{"compound": "CaCd2Sb2", "space_group": "No. 12", "method": "LDA", "mean atomic volume [Å3/atom]": 27, "experiment": "CaCd2Sb2 (P-3m1): volume = 28.44 Å³/atom (diffraction)"}
{"compound": "Hf2RuAu6", "space_group": "No. 12", "method": "r2SCAN", "mean atomic volume [Å3/atom]": 18}